{"formula": "Cu2 O2 Sr1", "sg": "No. 141", "xc": "HSE", "calculated smallest direct gap [eV]": 3.282, "hole mass (harmonic mean over directions) [m_e]": 0.838, "experiment": "band gap = 3.3 eV"}
{"formula": "Ag1 Ca1 F6 Pd1", "sg": "No. 15", "xc": "r²SCAN", "electrons per atom (filled shells, Ag 4d)": 9.8, "band centre from the valence band top (filled shells, Ag 4d) [eV]": -1.34, "electrons per atom (filled shells, Pd 4d)": 8.0, "band centre from the valence band top (filled shells, Pd 4d) [eV]": -3.44, "electrons per atom (filled shells, F 2p)": 5.7, "band centre from the valence band top (filled shells, F 2p) [eV]": -4.49}
{"formula": "MgScO(BO3)", "sg": "Pnma", "xc": "DD-r2SCANH", "calculated band gap [eV]": 8.1}
{"formula": "Na1 Sb2", "sg": "No. 12", "xc": "r2SCAN+rVV10", "electron mass (along b) [m_e]": 0.080, "electron mass (normal to the bc plane) [m_e]": 0.17, "electron mass (along c) [m_e]": 1.1}
{"formula": "As1 I1", "sg": "No. 12", "xc": "r2SCAN+rVV10", "mean electron effective mass [electron masses]": 0.27}
{"formula": "As4 Ga4 S1 Zn1", "sg": "No. 160", "xc": "HSE06 + SOC", "undoped Seebeck coefficient (900 K) [μV/K]": -540}
{"formula": "Ge1 Sb2 Se4", "sg": "No. 166", "xc": "r2SCAN + SOC", "valence spin splitting [meV]": 0.00, "valence spin splitting coefficient α [eV Å]": 0.00, "conduction spin splitting [meV]": 0.00, "conduction spin splitting coefficient α [eV Å]": 0.00}
{"formula": "As2 O7 Ti1", "sg": "No. 15", "case": "native O interstitial, at the chemical potential limit most favorable to the defect", "xc": "r2SCAN with HSE06 band edges", "formation energy with Fermi level at valence band top (charge +2) [eV]": 0.27, "formation energy with Fermi level at valence band top (charge +1) [eV]": 1.34, "formation energy with Fermi level at valence band top (charge 0) [eV]": 3.49, "formation energy with Fermi level at valence band top (charge -1) [eV]": 6.36, "formation energy with Fermi level at valence band top (charge -2) [eV]": 8.63}
{"formula": "Mg1 Sn1 Zr2", "sg": "No. 139", "xc": "r²SCAN", "field gradient Vzz (Mg) [×10²¹ V/m²]": -2.73, "field gradient's asymmetry (Mg)": 0.00, "quadrupole coupling size (Mg) [MHz]": 13.1, "highest NQR line (Mg) [MHz]": 3.94, "field gradient Vzz (Zr) [×10²¹ V/m²]": 4.63, "field gradient's asymmetry (Zr)": 0.00}
{"formula": "Ag1 Hf1 Zn4", "sg": "No. 123", "xc": "r²SCAN", "formation energy [eV per atom]": -0.1}
{"formula": "Au2 Ga1 Nb1", "sg": "No. 65", "xc": "TM", "density of states within about 0.4 eV of the Fermi level [states/eV per atom]": 0.541}
{"formula": "Ag5 Au6 Bi1", "sg": "No. 71", "xc": "r²SCAN", "interband ε2 (3 eV)": 8.2, "interband ε2 (5 eV)": 4.5}
{"formula": "In2 Se5", "sg": "No. 87", "xc": "r2SCAN+rVV10", "volume [Å³ per atom]": 27}
{"formula": "Al4 Lu1 S8 Sc1", "sg": "No. 12", "xc": "PET-MAD-S 1.6 (machine-learned potential)", "lowest optical phonon at the zone centre (negative if imaginary) [cm⁻¹]": 86.15}
{"formula": "Co1 Pd7 Sb8 Y8", "sg": "No. 216", "xc": "r2SCAN+rVV10", "net magnetic moment [μB per atom]": 0.0}
{"formula": "Cu1 Ni1 Si2 Zr1", "sg": "No. 119", "xc": "SevenNet-l3i5 (machine-learned potential)", "elastic constant C44 [GPa]": 59.40, "Poisson's ratio (Hill average)": 0.350, "longitudinal speed of sound in a polycrystal [km/s]": 6.064, "transverse speed of sound in a polycrystal [km/s]": 2.916, "elastic Debye temperature [K]": 403.5}